Simulation summary

r2SCAN run on BeZn3Se4 [P3m1] (remark: without LO-TO splitting) finished: highest zone-center phonon = 514 cm-1
PBEsol run on Al₃GaAs₂Sb₂ [P3m1], +2.25% [0001]/[112̄0] shear strain (remark: without LO-TO splitting) finished: highest zone-center phonon = 353 cm-1
r2SCAN run on IrPS [P213] (remark: without LO-TO splitting) finished: highest zone-center phonon = 473 cm-1
PBEsol run on AgRbS [P6̄m2] (remark: without LO-TO splitting) finished: highest zone-center phonon = 209 cm-1
r2SCAN+rVV10 run on InS [R3m] (remark: without LO-TO splitting) finished: highest zone-center phonon = 267 cm-1 [experiment: InS (Pnnm): highest zone-centre phonon = 317.6 cm⁻¹ (single crystal, 300 K, Raman scattering)]
r2SCAN+rVV10 run on SrY2Se4 [Pnma] (remark: without LO-TO splitting) finished: highest zone-center phonon = 242 cm-1
PBEsol run on IrNaTe₂ [P6₃/mmc], (0001)-plane biaxial strain: -0.75% (remark: without LO-TO splitting) finished: highest zone-center phonon = 190 cm-1
r2SCAN run on low-temperature phase BiMn (remark: without LO-TO splitting) finished: highest zone-center phonon = 205 cm-1
PET-OMat-S (machine-learned potential) run on orthorhombic IrV, under uniaxial strain of -2.4% in the [010] direction (remark: without LO-TO splitting) finished: highest zone-center phonon = 306 cm-1
r2SCAN run on AlGa₃N₄ [Cm] (remark: without LO-TO splitting) finished: highest zone-center phonon = 712 cm-1
r2SCAN run on Zn₃BeO₄ [I4̄2m] (remark: without LO-TO splitting) finished: highest zone-center phonon = 673 cm-1
HSE06 run on wolframite-type WNiO₄, (001)-plane biaxial strain: +1% (remark: not the ground state; without LO-TO splitting) finished: highest zone-center phonon = 907 cm-1 [experiment: unstrained WNiO4 (monoclinic wolframite, P2/c): highest zone-centre phonon = 892 cm⁻¹ (single crystal, 300 K, polarized Raman scattering)]
r2SCAN run on BaIn2 [Imma], +0.75% biaxial strain in the (001) plane (remark: without LO-TO splitting) finished: highest zone-center phonon = 136 cm-1
PET-OMat-S (machine-learned potential) run on BiCo₄In₄Sb₃ [P4̄3m], under uniaxial strain of +1% in the [110] direction (remark: without LO-TO splitting) finished: highest zone-center phonon = 185 cm-1
LDA run on SiTe₂ [Ibam] (remark: without LO-TO splitting) finished: highest zone-center phonon = 398 cm-1
r2SCAN run on Mg₆S₅Se [C2/m] (remark: without LO-TO splitting) finished: highest zone-center phonon = 362 cm-1
HSE06 run on SnIn₂S [R3̄m] (remark: without LO-TO splitting) finished: highest zone-center phonon = 127 cm-1
HSE06 run on GaTi₂B₆ [R3̄m] (remark: without LO-TO splitting) finished: highest zone-center phonon = 967 cm-1
PBEsol run on AgZn₃Ba₂ [R3̄m] (remark: without LO-TO splitting) finished: highest zone-center phonon = 115 cm-1
r2SCAN run on Mg₄PbSe₅ [Imm2] (remark: without LO-TO splitting) finished: highest zone-center phonon = 308 cm-1
r2SCAN run on Mo₂AlLiO₈ [P1̄] (remark: without LO-TO splitting) finished: highest zone-center phonon = 1002 cm-1
MACE-MPA-0+D3(BJ) (machine-learned potential) run on AuCa₂O₂Cl [R3̄m] (remark: without LO-TO splitting) finished: highest zone-center phonon = 496 cm-1
r2SCAN+D4 run on CuLa₂LiO₂S₂ [P4̄m2], (100)-plane biaxial strain: -1.6% (remark: without LO-TO splitting) finished: highest zone-center phonon = 497 cm-1
r2SCAN run on NbLiO₂ [P6₃/mmc], under uniaxial strain of -2% in the [112̄0] direction (remark: without LO-TO splitting) finished: highest zone-center phonon = 725 cm-1
PBEsol run on SnAgAu₄ [C2/m] (remark: without LO-TO splitting) finished: highest zone-center phonon = 150 cm-1
vdW-DF-C09 run on GaHgSe₂ [R3̄m] (remark: without LO-TO splitting) finished: highest zone-center phonon = 173 cm-1
r2SCAN run on Re₂PbO₈ [P31m] (remark: without LO-TO splitting) finished: highest zone-center phonon = 1012 cm-1
revTPSS run on ceria (CeO₂) [Fm3̄m] (remark: without LO-TO splitting) finished: highest zone-center phonon = 432 cm-1 [experiment: highest zone-centre phonon = 464 cm⁻¹ (cubic fluorite, ceramic, 300 K, Raman scattering)]
MACE-MPA-0 (machine-learned potential) run on RuCrTa₂ [Fm3̄m] (remark: without LO-TO splitting) finished: highest zone-center phonon = 258 cm-1
Stillinger-Weber (force field) run on Zn₆Te₅S [I222] (remark: doubtful: it relaxed to a cell whose proportions differ from the given one's by over 8%; without LO-TO splitting) finished: highest zone-center phonon = 383 cm-1
r2SCAN+U run on Ba2CrSnO6 [I4/mmm] (remark: without LO-TO splitting) finished: highest zone-center phonon = 738 cm-1
HSE06 run on Sn₂TlMn₃Ti₆ [Cmmm] (remark: without LO-TO splitting) finished: highest zone-center phonon = 312 cm-1